DFT results

Crystal, Space group, Case, Theory, Remark, Result, experiment
Mg2Zn2SnPbO8, "C2/m, monoclinic", lattice fixed to that of Mg2Zn2SnGeO8, SevenNet-l3i5 (machine-learned potential), without LO-TO splitting, top zone-centre optical mode 648 cm-1, -
Y3IrGe3, "C2/m, monoclinic", -, r2SCAN, -, average Bader charge of Y 1.62 e; average Bader charge of Ir -1.61 e; average Bader charge of Ge -1.08 e, -
Fm-3m silver(111) on a P3121 selenium(10-10) substrate, -, -, r2SCAN+rVV10, this method failed a lab check: work of separation, W_sep 0.750 J/m², -
zirconium trisulfide (ZrS3), "P21/m, monoclinic", -1.5% [001] uniaxial strain, rev-vdW-DF2, -, calculated minimum direct band gap 1.195 eV, "unstrained ZrS3 (ZrSe3 type, P21/m): smallest direct gap 2.57 eV (single crystal, E perpendicular to b, optical absorption)"
Pd12AuSn3, "P4/mmm, tetragonal", -, r2SCAN, -, real part of the dielectric constant at a wavelength of 633 nm -7.7; ε″(633 nm) 23, -
MoMnNi2, "I4/mmm, tetragonal", -, r2SCAN, "metallic, and in good metals electrons carry most of the heat", "B/G ratio 2.11; longitudinal sound velocity vL 5.87 km s⁻¹; transverse acoustic velocity 3.16 km s⁻¹; average sound velocity 3.53 km s⁻¹; θ_Debye 456 K; κL,min 1.3 W/m-K", -
InAl3As4, P-43m, V on In's site, r2SCAN with HSE06 band edges, -, emission bandwidth at 300 K for hole capture by a center of charge -1 0.22 eV, -
MgCd3Te4, "Amm2, orthorhombic", "magnesium antisite on the cadmium site, 4e site at (0.5, 0.25, 0.25), most favorable growth conditions for the defect", r2SCAN+rVV10 with HSE06 band edges, -, formation energy for EF in the middle of the band gap 0.00 eV, -
BiScS3, "P21/m, monoclinic", -, r2SCAN+rVV10, -, n-type DOS effective mass 0.98 m_0; effective density of states at the conduction band edge at 300 K 2.4e+19 cm⁻³; energy separation to the next conduction band 0.65 eV; hole eff. mass 0.69 m_0; hole DOS effective mass 1.2 m_0; effective valence band density of states (300 K) 3.2e+19 cm⁻³, -
RhTeBr, P21/m, "sheet, 1 layer", HSE06+BSE, -, electron–hole binding energy of the lowest direct excitonic state 0.445 eV; lowest bright exciton energy 1.088 eV, -
half-Heusler ScAuSn, F-43m, "B on Sn's site, in the growth that favours it most", r2SCAN with HSE06 band edges, -, formation energy for EF in the middle of the band gap 3.41 eV, -
Y2Cr2Ge2C, "C2/m, monoclinic", -, r2SCAN, -, electric field gradient Vzz at Y 1.47 ×10²¹ V/m²; EFG asymmetry (Y) 0.98; electric field gradient Vzz at Cr -3.05 ×10²¹ V/m²; EFG asymmetry (Cr) 0.39; unsigned quadrupole coupling constant (QCC) of Cr 11.1 MHz; highest ν_NQR(Cr) 5.67 MHz, -
CaCu3O4, "Cmmm, orthorhombic", -, r2SCAN and HSE06, -, electronic dielectric constant 4.64; phonon contribution to the static permittivity 5.86; refractive index n 2.15; Δn 0.522; R (below Eg) 0.134; electronic contribution to the polarizability 12.6 Å³ per formula unit, -
RbSr4(BO3)3, Ama2, at 600 K, r2SCAN, -, κ_lat 0.92 W/m-K; lattice thermal conductivity without isotope scattering 0.93 W/m-K; lattice thermal conductivity including grain-boundary scattering (100 nm grains) 0.87 W/m-K; thermal diffusivity α (lattice only) 0.34 mm²/s; heat capacity at constant volume (Cv) 2.68 MJ/(m³ K); heat-capacity-weighted anharmonic linewidth-to-frequency ratio in percent 7.3, -
Bi4Mg(P2O7)4, "P1, triclinic", -, r2SCAN shifted to the HSE06 gap, -, refractive index n at 36° from [010] (λ = 589 nm) 1.77; index of refraction at 46° to the a-axis for a wavelength of 589 nm 1.83; n(589 nm) at 46° from c 1.87, -
FeB-type zirconium monogermanide, -, -, r2SCAN, -, magnetic moment 0.00 Bohr magnetons per atom, -
Sm8CrTe13Cl, Cmc21, -, r2SCAN+rVV10, -, total moment (4f moments not included) 2.98 μB per formula unit; magnetic polarization J with 4f moments omitted 0.051 T; percent spin polarization at the Fermi level excluding 4f moments 22, -
ZnUO4, Cmmm, -, r2SCAN + SOC, -, valence-band spin splitting 0.00 meV; VB spin-splitting coefficient α 0.00 eV Å; CB spin splitting 0.00 meV; k-linear conduction-band spin-splitting coefficient 0.00 eV Å, -
Pm-3m LiTl(110) on a Fm-3m ceria(111) substrate, -, -, r2SCAN+rVV10, -, minimum atom–atom distance between film and substrate 1.83 Å; dipole potential step across the interface -0.77 eV, -
cadmium diarsenide (CdAs2), "P43212, tetragonal", -, PBEsol, "doubtful: the k-mesh, or the interpolation on it, may be too coarse", static relative permittivity 14.7, "CdAs2 (I4122): static permittivity 17 (in the basal plane, 295 K, far-infrared reflectivity)"
Hf5Sb4, "I4/m, tetragonal", lattice fixed to that of Hf5Bi4, HSE12s, -, D(E) averaged from about 0.2 eV below to about 0.2 eV above EF 0.759 states/eV per atom, -
Mg8In2Sn, "C2/m, monoclinic", -, r2SCAN, -, electric field gradient Vzz at In 4.86 ×10²¹ V/m²; EFG asymmetry (In) 0.46; unsigned quadrupole coupling constant (QCC) of In 90.8 MHz; highest ν_NQR(In) 14.9 MHz; electric field gradient Vzz at Sn -3.63 ×10²¹ V/m²; EFG asymmetry (Sn) 0.62, -
Sr3Ga2O6, "I4/mmm, tetragonal", -, MACE-MPA-0 (machine-learned potential), -, B0 111 GPa, -
Fddd scandium(III) selenide (001) on a Fddd indium oxyfluoride (100) substrate, -, -, r2SCAN+rVV10, -, W_sep 1.19 J/m²; minimum atom–atom distance between film and substrate 1.96 Å; dipole potential step across the interface -0.66 eV, -